Calculated properties

When Zr4TaC4 (I4/m) is calculated with DFT (r2SCAN), the cell volume per atom is 14.0 Å³ per atom. When Cu1 Ni1 O6 Te1 (P4$_{2}$nm) is calculated with r2SCAN+U, the cell volume per atom is 10.2 Å³ per atom. We ran DFT (r2SCAN) on MoPt2-type VPt$_{2}$ (Immm) and found that its cell volume per atom is 14.6 Å³ per atom. In the lab, it shows a volume of 14.39 Å³/atom (diffraction). When K2Au(HF2)F4 (P-1) is calculated with DFT (r2SCAN), the cell volume per atom is 16.8 Å³ per atom. When As1 Cu2 F6 (C2/c) is calculated with r2SCAN+rVV10, the cell volume per atom is 13.2 Å³ per atom. We ran DFT (r2SCAN) on Cs2 Cu2 Te4 Zr1 (C222) (under biaxial strain of -2.25% in the (001) plane) and found that its cell volume per atom is 33.1 Å³ per atom. We ran r2SCAN+U on Cr1 Fe1 O8 P2 (P2$_{1}$/m) and found that its cell volume per atom is 11.1 Å³ per atom. When Pd8Sn2Ge (Immm) is calculated with DFT (r2SCAN), the cell volume per atom is 16.2 Å³ per atom. When S2 Sc2 Te1 (Immm) (under biaxial strain of +4.5% in the (100) plane) is calculated with DFT-PBEsol, the cell volume per atom is 25.8 Å³ per atom. We ran DFT (r2SCAN) on La2 O5 Zr1 (R3m) and found that its cell volume per atom is 15.0 Å³ per atom. When MnGeSi2N5 (P21/m) is calculated with r2SCAN+rVV10, the cell volume per atom is 11.1 Å³ per atom. We ran DFT (r2SCAN) on Ga2 Mg4 Zn1 (Cmcm) and found that its cell volume per atom is 19.6 Å³ per atom. We ran rev-vdW-DF2 on Ag2 Hf1 (P4/nmm) (2.5 GPa) and found that its cell volume per atom is 18.4 Å³ per atom. We ran PBEsol+D3(BJ) on Al2 As2 In1 N1 (P3m1) (under biaxial strain of +3% in the (0001) plane) and found that its cell volume per atom is 20.4 Å³ per atom. When zinc indium selenide (ZnIn$_{2}$Se$_{4}$) (R3m) (under biaxial strain of +1% in the (0001) plane) is calculated with rev-vdW-DF2, the cell volume per atom is 27.1 Å³ per atom. In the lab, unstrained ZnIn2Se4 (I-4) shows a volume of 26.60 Å³/atom (diffraction). When disilicon hexabromide (SiBr$_{3}$) (R-3) is calculated with vdW-DF2, the cell volume per atom is 34.4 Å³ per atom. When SiBr3 (C2/m) is measured, the volume is 33.76 Å³/atom (173 K, diffraction). We ran DFT (LDA) on Hg2ZnSeTe2 (P3m1) and found that its cell volume per atom is 28.9 Å³ per atom. We ran DFT (r2SCAN) on Ge1 Ti3 (Cmcm) and found that its cell volume per atom is 16.0 Å³ per atom. When Cu1 Y1 (Pm-3m) is calculated with DFT (r2SCAN), the cell volume per atom is 20.8 Å³ per atom. We ran DFT (r2SCAN) on chalcopyrite BeSnAs2 (I-42d) and found that its cell volume per atom is 22.2 Å³ per atom. When O10 P2 Ta1 V1 (P4mm) (2 GPa) is calculated with hybrid DFT (HSE06), the cell volume per atom is 11.5 Å³ per atom. We ran r2SCAN+D3(BJ) on As1 Sb3 Se8 (Cm) and found that its cell volume per atom is 26.7 Å³ per atom. When Co1 Mg3 Pd12 (P4/mmm) is calculated with DFT (r2SCAN), the cell volume per atom is 14.9 Å³ per atom. We ran DFT (r2SCAN) on Al8 Cu4 Tm1 (I4/mmm) and found that its cell volume per atom is 14.8 Å³ per atom.